Calculated properties

| Formula | Space group | Case | Functional | Result | experimental value |
|---|---|---|---|---|---|
| TiNiAs | P4/nmm, No. 129 | - | DFT-r2SCAN | formation energy from the elements -0.8 eV atom⁻¹ | - |
| EuAgIn | Imm2, No. 44 | - | DFT-r2SCAN | maximum on-site magnetic moment 6.88 μB; μ_0M_s 0.00 T; magnitude of the spin polarisation P at the Fermi energy 0.0 %; E(lowest non-FM order) − E(FM) -10 meV per magnetic atom | - |
| AgCu5I6 | P3m1, No. 156 | - | r²SCAN+rVV10 | ρ 6.07 g cm⁻³; cohesion energy 2.88 eV atom⁻¹ | - |
| RbInBr3 | R-3 | - | r²SCAN+rVV10, with polar phonons by Feynman's polaron | Fröhlich polaron mass for electrons 0.723 mₑ | - |
| RbCaSb | P4/nmm, No. 129 | start: HSE06 | GW (G₀W₀@HSE06) | calculated E_g 2.8 eV | - |
| CaPd3P | Pm-3m | wavelength: 800, thickness: 10 | DFT-PBEsol | b* color value (+ yellow, − blue) -3; chroma C* 3; total solar absorptance of a smooth, flat surface 53 %; visible light transmittance of a film 10 nm thick 43 %; spectral bandwidth of optical hyperbolicity 0.00 eV; reflectance contrast between polarisations at 800 nm 0 points | - |
| MnNbF6 | P-1, No. 2 | - | DFT-r2SCAN | ρ 3.69 g cm⁻³; E_compound − E_competing phases -8 meV/atom; cohesion energy 4.99 eV atom⁻¹ | - |
| KYS2 | R-3m | +1.5% biaxial strain in the (0001) plane | DFT-PBEsol | cell parameter a 4.051 Å; cell parameter along the c axis 21.49 Å; ρ 3.134 g cm⁻³; mean nearest-neighbor separation 2.855 Å; shortest center-to-vertex distance in the S coordination polyhedron 2.751 Å; maximum distance from S to its first-shell neighbors 2.751 Å | unstrained KYS2 (NaFeO2 type, R-3m): a = 4.022, c = 21.856 Å |
| MoSi2-type Ti2Pd | - | (001)-plane biaxial strain: +1.5% | DFT-PBEsol | mean atomic volume 16 Å3/atom | unstrained Ti2Pd (I4/mmm): volume 16.00 Å³/atom (diffraction) |
| NaAgAs2Te4 | C2/m | - | DFT-r2SCAN | high-frequency dielectric constant 20.59 | - |
| Tl2Pt3O4 | I4/mmm | - | rev-vdW-DF2 | formation energy from the elements -0.2 eV atom⁻¹ | - |
| KBiO2 | C2/c, No. 15 | - | rev-vdW-DF2 | formation energy from the elements -1.5 eV atom⁻¹ | - |
| cubic double perovskite Ba2ScTaO6 | - | temperature: 300, carriers: electrons, doping: 19 | AMSET in r²SCAN with spin-orbit coupling | AMSET-calculated electron mobility μ_e at 300 K 54 cm2/V·s; AMSET thermopower at n = 10¹⁹ cm⁻³ and T = 300 K -276 μV/K | - |
| In3GaSe4 | Pm | sheet, 2 layers | PBE+D3(BJ) | cleavage energy E_cl 0.3 J/m² | - |
| CdCl2 | R-3m, No. 166 | 2D form, 4-layer-thick film | HSE06@PBE | calculated lowest direct band-gap energy E_dir 4.917 eV | bulk CdCl2 (R-3m): band gap 6.4 eV (single crystal, near-normal-incidence reflectance) |
| orthorhombic MoTe2 | - | - | r²SCAN+D4 | ρ 7.39 g cm⁻³; E_compound − E_competing phases 15 meV/atom; DOS at the Fermi level 0.20 per eV per atom | MoTe2 (hexagonal, P63/mmc): density 7.78 g/cm³ (powder, theoretical density from lattice constants) |
| B2NP | R3m, No. 160 | - | PET-OMAD-S (machine-learned potential) | formation energy from the elements -0.4 eV atom⁻¹ | - |
| α-Ti | P6_3/mmc, No. 194 | - | PET-OMAD-S (machine-learned potential) | second-order elastic constant C44 41.94 GPa; ν (Hill average) 0.308; isotropic aggregate V_P 6.020 km/s; v_t (polycrystal) 3.168 km/s; Debye temperature from elastic constants 412.5 K | C44 46.7 GPa (single crystal, 300 K), Poisson's ratio 0.34 (hcp), longitudinal speed of sound 6.1 km/s (isotropic), transverse speed of sound 3182 m/s (293 K), Debye temperature 430 K (hcp) |
| YNbO4 | P-4m2, No. 115 | - | mBJ | directional harmonic mean hole mass ⟨1/m_h*⟩⁻¹ 1.570 mₑ | - |
| NbRe | Cmme, No. 67 | - | DFT-PBEsol | density of states within about 0.2 eV of the Fermi energy 0.806 states/eV per atom; mean magnitude of the group velocity on the Fermi surface 5.182 10⁵ m/s; orientationally averaged unscreened plasma frequency 6.829 eV; direction-averaged ρλ 6.802 10⁻¹⁶ Ω m² | - |
| BeTi2N3 | P6_3mc, No. 186 | - | r²SCAN+rVV10 | formation energy from the elements -1.6 eV atom⁻¹ | - |
| ZrTiTe | P4/nmm | - | r²SCAN+D4 | ρ 6.28 g cm⁻³; DOS at the Fermi level 0.48 per eV per atom | - |
| ClO2F7 | C2, No. 5 | - | the Bethe-Salpeter equation for an X-ray absorption spectrum (on r²SCAN's bands) | BSE absorption cross-section at the first O K-edge peak 7.089 Mb | - |
| CoMoI5 | Ama2, No. 40 | - | r²SCAN+U+rVV10 | mean atomic volume 39 Å3/atom | - |